DFT results

DFT-HSE06 run on monoclinic SnCeRbSe3 [No. 11] finished: calculated minimum direct band gap = 1.55 eV
DFT-HSE06 run on orthorhombic CdBiNaO4 [No. 74] finished: calculated minimum direct band gap = 1.90 eV, calculated E_gap with SO coupling = 1.91 eV, calculated smallest same-k valence-to-conduction gap with SOC = 1.93 eV
DFT-r2SCAN run on orthorhombic TiSc2O5 [No. 63] finished: calculated minimum direct band gap = 3.73 eV
DFT-HSE06 run on orthorhombic CoRbCs2F6 [No. 71] finished: calculated minimum direct band gap = 4.19 eV
DFT-HSE06 run on monoclinic C17H20Br2O [No. 4] finished: calculated minimum direct band gap = 3.54 eV, calculated E_gap with SO coupling = 3.51 eV
DFT-HSE06 run on Tl3MoCl7 [Cm] finished: calculated minimum direct band gap = 1.29 eV
DFT-HSE06 run on CaMn3Cl8 [R-3m] finished: calculated minimum direct band gap = 4.92 eV
r2SCAN+U+rVV10 run on hexagonal Fe2Cs3Cl9 [No. 194] finished: calculated minimum direct band gap = 2.37 eV
GW (G0W0 from r2SCAN) run on CaBi2O4 [C2/m] finished: calculated minimum direct band gap = 3.55 eV, quasiparticle renormalization factor Z at the VBM = 0.77, quasiparticle weight at the conduction band minimum = 0.83, calculated E_gap with SO coupling = 3.17 eV, calculated smallest same-k valence-to-conduction gap with SOC = 3.49 eV
DFT-HSE06 run on Rb4GeSiO6 [Cm] finished: calculated minimum direct band gap = 5.21 eV, calculated E_gap with SO coupling = 5.14 eV
DFT-HSE06 run on Bi3Mg2Nb3O14 [R-3m] finished: calculated minimum direct band gap = 3.44 eV, calculated E_gap with SO coupling = 2.85 eV, calculated smallest same-k valence-to-conduction gap with SOC = 2.85 eV
r2SCAN+rVV10 run on AgMnP2S6 [C2] finished: calculated minimum direct band gap = 0.14 eV
DFT-HSE06 run on cubic Cr2CaO4 [No. 227] finished: calculated minimum direct band gap = 4.49 eV
DFT-HSE06 run on cubic VKCs2Br6 [No. 225] finished: calculated minimum direct band gap = 2.84 eV
DFT-HSE06 run on TiP4O12 [Pbcn] finished: calculated minimum direct band gap = 4.63 eV, calculated E_gap with SO coupling = 4.61 eV
DFT-HSE06 run on TlI-type TlBr finished: calculated minimum direct band gap = 2.69 eV, calculated E_gap with SO coupling = 2.44 eV, calculated smallest same-k valence-to-conduction gap with SOC = 2.48 eV [expt.: TlBr (Pm-3m): smallest direct gap 3.02 eV, band gap 2.68 eV]